Calculated properties

| Crystal | Space group | Case | Method | Remark | Result | measured |
|---|---|---|---|---|---|---|
| tetragonal Ni₃CrLa₂As₄ | P-4m2 | - | r2SCAN + spin-orbit coupling | - | magneto-crystalline anisotropy energy density K_MCA -0.19 MJ/m³; magnetocrystalline anisotropy energy -0.21 meV per magnetic atom; magnetization due to electron spin 0.24 T | - |
| orthorhombic Ga₃YBaO₇ | Cmm2 | - | DFT (r2SCAN) | - | m*_DOS (electrons) 0.39 m_e; 300 K effective density of conduction-band states N_C 6.1e+18 cm^-3; splitting between the lowest and second-lowest conduction bands 1.82 eV; valence-band hole effective mass 7.9 m_e; density-of-states mass m_d* for holes 10 m_e; hole effective density of states (Nv) at room temperature 8.1e+20 cm^-3 | - |
| monoclinic Y₆CP₂ | P2₁/c | - | DFT (r2SCAN) | - | magnetic polarization J 0.10 T; spin polarisation P(E_F) 39 % | - |
| Ni2GaS3 | Cc | - | DFT (r2SCAN) | - | slope of ln(magnetic moment) vs. ln(volume) 1.24 | - |
| monoclinic CuCoZr₄P₂ | Pm | - | DFT (r2SCAN) | - | mean Bader atomic volume of zirconium 14.8 Å³; mean Bader atomic volume of cobalt 17.8 Å³; mean Bader atomic volume of copper 17.7 Å³; mean Bader atomic volume of phosphorus 20.3 Å³ | - |
| tetragonal NbTiSi₂As₂ | P4mm | - | DFT (r2SCAN) | - | room-temperature resistivity 26.7 μΩ·cm | - |
| trigonal Ga₄Te₃Se | P3m1 | - | HSE06+D3 | - | V/N 29.4 Å3/atom | - |
| triclinic C₅H₁₁Cl₂NO₂PtS | P1 | - | r2SCAN+rVV10 | - | mean atoms-in-molecules (AIM) charge on Cl -0.55 e | - |
| rhombohedral Mo₃NbTi₂N₆ | R3 | - | DFT (PBEsol) | - | average DOS within approximately ±0.4 eV of the Fermi level 0.339 states/eV per atom; isotropic shear modulus μ (Hill approximation) 220.3 GPa; modulus of elasticity (Hill average) 544.1 GPa; elastic constant C11 544.7 GPa; elastic constant C12 225.4 GPa; elastic constant C13 189.6 GPa | - |
| orthorhombic ZnAuCa₂(001) surface | Amm2 | top layer Ca, then Au | DFT (r2SCAN) | - | work function φ 2.70 eV | - |
| rhombohedral GeSi₃ | R3m | - | r2SCAN+rVV10 | - | crystal density 3.16 g/cc; energy above the convex hull of competing phases 8 meV/atom; E_coh per atom 4.62 eV atom⁻¹ | - |
| trigonal V₂MnBaLi₂O₈ | P-3 | - | r2SCAN+U | - | Curie-Weiss temperature θ_CW -2.5 K | - |
| Bi₂TeO₅(100) [Aem2] deposited on Ba₂NF(10-14) [R-3m] | - | - | r2SCAN+rVV10 | - | W_sep 1.22 J m⁻²; shortest nearest-neighbour distance across the interface 1.94 Å; interface dipole potential step ΔV 1.98 eV | - |
| amorphous In54Zn29Al11Ga6 oxide | - | - | DFT (r2SCAN) | a learned potential made the glass | total dielectric constant (electronic + ionic) 14.555 | - |
| monoclinic WMoS₂Se₂ | Cm | - | r2SCAN+SOC | doubtful: it includes the strain energy of another functional's geometry | ΔE_f -0.81 eV atom⁻¹ | - |
| Ni₂Si(100) [Pnma] deposited on AlAs(100) [F-43m] | - | - | r2SCAN+rVV10 | - | shortest nearest-neighbour distance across the interface 2.25 Å; interface dipole potential step ΔV -0.72 eV | - |
| NaCl-type ScSe | - | - | r2SCAN with the coupling to phonons | - | γ (r2SCAN, with SOC correction if any) 6.94 mJ/(mol K²) | - |
| tetragonal FeMn₅V₄ | P4/mmm | - | DFT (r2SCAN) | - | imaginary part of the interband dielectric function at 3 eV 24; imaginary part of the interband dielectric function at 5 eV 9.4 | - |
| tetragonal Ga₃Ti₅ | I4/mcm | - | DFT (r2SCAN) | - | V/N 16.5 Å3/atom | Ga3Ti5 (P63/mcm): volume 16.55 Å³/atom (diffraction) |
| monoclinic Ni₃Fe₂ | C2/m | - | DFT (r2SCAN) | - | bulk modulus B_0 200 GPa | - |
| orthorhombic TiMg₁₄CaO₁₆ | Pmmm | - | r2SCAN+U | - | net spin moment 0.00 Bohr magnetons per atom | - |
| MoNiGe | Imma | - | PET-OMat-S (machine-learned potential) | - | V/N 13.3 Å3/atom | - |
| YFeIrSi2 | I-4m2 | Al substituting for Fe, 1 in 5 | DFT (PBEsol) | - | average DOS within approximately ±0.4 eV of the Fermi level 0.532 states/eV per atom | - |
| tetragonal CuPd₆Mg₂ | P4₂/mnm | - | DFT (r2SCAN) | - | reflectance at 450 nm 55 %; reflectance at 550 nm 57 %; reflectance at 633 nm 59 %; reflectance at 650 nm 60 % | - |
| IrTe2 | P-3m1 | - | optB88-vdW | - | ΔE_f -0.24 eV atom⁻¹ | - |
| geikielite (TiMgO₃) | R-3 | - | DFT (r2SCAN) | - | mean Bader atomic volume of magnesium 4.7 Å³; mean Bader atomic volume of titanium 6.9 Å³; mean Bader atomic volume of oxygen 13.2 Å³ | - |
| rhombohedral Ag₃Zr₃S₈ | R-3m | Hf substitutional on Zr, 1/6 substitution | DFT (PBEsol) | - | average DOS within approximately ±0.4 eV of the Fermi level 0.277 states/eV per atom | - |
| orthorhombic MnCs₂Br₄ | Pnma | - | r2SCAN+U+rVV10 | - | spacing between the uppermost valence band and the next one of like spin 0.00 eV | - |
| monoclinic IrCrCuO₆ | Cc | - | DFT (r2SCAN) | - | avg. spin mag. moment per Cu (own + induced) 0.81 Bohr magnetons; avg. spin mag. moment per Cr (own + induced) 1.58 Bohr magnetons; avg. spin mag. moment per Ir (own + induced) 2.27 Bohr magnetons | - |
| triclinic In₂TeO₅ | P-1 | - | r2SCAN+rVV10 | - | net spin moment 0.00 Bohr magnetons per atom | - |
| monoclinic Ni₂Sb | C2/m | - | revTPSS | - | net spin moment 0.00 Bohr magnetons per atom | - |
| ZrO2 | P42/nmc | interstitial O, in the growth that favours it most | r2SCAN with HSE06 band edges | - | formation energy at the VBM for charge state +3 -0.35 eV; formation energy at the VBM for charge state +2 0.04 eV; formation energy at the VBM for charge state +1 2.05 eV; formation energy at the VBM for charge state 0 3.10 eV; formation energy at the VBM for charge state -1 5.84 eV | - |